Calculated properties

Cu2CdBS3Br (space group Pmn21)
functional: HSE
formation energy per atom: -0.5 eV atom⁻¹

rock-salt YbSe (space group Fm-3m)
functional: optB86b-vdW
formation energy per atom: -2.0 eV atom⁻¹
experiment: formation enthalpy = -443.9 kJ/mol, or -2.3004 eV/atom (298 K)

Co$_{2}$Fe$_{7}$ (space group P-31m, No. 162)
functional: r²SCAN
formation energy per atom: 0.7 eV atom⁻¹

Ca$_{2}$Fe$_{2}$Ge$_{2}$N (space group C2/m, No. 12)
functional: r²SCAN
formation energy per atom: -0.6 eV atom⁻¹

Cu$_{2}$InS$_{4}$Si (space group I-42m, No. 121)
functional: PET-MAD-S 1.6 (machine-learned potential)
formation energy per atom: -0.5 eV atom⁻¹

ordered ZnS$_{0.5}$Te$_{0.5}$ (space group I-42d, No. 122)
functional: HSE
formation energy per atom: -0.8 eV atom⁻¹

Al$_{2}$Cr$_{4}$Se$_{9}$ (space group P-3c1, No. 165)
functional: r²SCAN
formation energy per atom: -0.8 eV atom⁻¹

NaPdZn (space group P2/m, No. 10)
functional: r²SCAN
formation energy per atom: -0.4 eV atom⁻¹

triniobium aluminide (space group P4/mmm, No. 123)
functional: DFT-LDA
remark: doubtful: it includes the strain energy of another functional's geometry
formation energy per atom: -0.1 eV atom⁻¹
experiment: Nb3Al (Pm-3n): formation enthalpy = -77 kJ/mol (powder, 298 K, Knudsen effusion vapour pressure)

ClFGa$_{2}$La$_{5}$Ni$_{2}$Si$_{4}$ (space group R3m, No. 160)
functional: r2SCAN+rVV10
formation energy per atom: -1.3 eV atom⁻¹

Bi$_{2}$S$_{2}$Se (space group Pnma, No. 62)
functional: HSE
formation energy per atom: -0.4 eV atom⁻¹

BaCaGe$_{2}$Rh$_{2}$ (space group P4mm, No. 99)
functional: r2SCAN+rVV10
formation energy per atom: -0.8 eV atom⁻¹

Au$_{2}$CuGe$_{4}$La$_{2}$Pt (space group C222, No. 21)
functional: r2SCAN+D3(BJ)+SOC
remark: doubtful: it includes the strain energy of another functional's geometry
formation energy per atom: -0.7 eV atom⁻¹

Mg2CdZnTe4 (space group C2)
functional: PET-OMat-S+D3(BJ) (machine-learned potential)
formation energy per atom: -0.6 eV atom⁻¹

Au$_{6}$TiY (space group P1, No. 1), P1 site ordering, fraction of unlike pairs = 50%
functional: GGA-PBEsol
formation energy per atom: -0.5 eV atom⁻¹

AgNbNiTa (space group P4mm, No. 99)
functional: r²SCAN
formation energy per atom: 0.1 eV atom⁻¹

CuFeO$_{6}$Sc$_{2}$ (space group Ibca, No. 73)
functional: r2SCAN+U
formation energy per atom: -2.5 eV atom⁻¹

Hf$_{4}$RhZr (space group P4/mmm, No. 123)
functional: r²SCAN
formation energy per atom: -0.3 eV atom⁻¹

Mn$_{5}$W (space group C2/m, No. 12)
functional: RPA@PBEsol
remark: doubtful: it includes the strain energy of another functional's geometry
formation energy per atom: 0.1 eV atom⁻¹

CoNiRh$_{14}$ (space group Amm2, No. 38)
functional: r²SCAN
formation energy per atom: 0.0 eV atom⁻¹

Rb2CuVS4 (space group Fddd)
functional: r2SCAN+D4
formation energy per atom: -1.2 eV atom⁻¹

Sc$_{2}$SeY (space group R3m, No. 160)
functional: rSCAN
remark: doubtful: it includes the strain energy of another functional's geometry
formation energy per atom: -0.9 eV atom⁻¹

CoCrW (space group Imma, No. 74)
functional: PET-OMat-S (machine-learned potential)
formation energy per atom: 0.0 eV atom⁻¹

Li2TlCuCl4 (space group Cmcm)
functional: r²SCAN
formation energy per atom: -1.4 eV atom⁻¹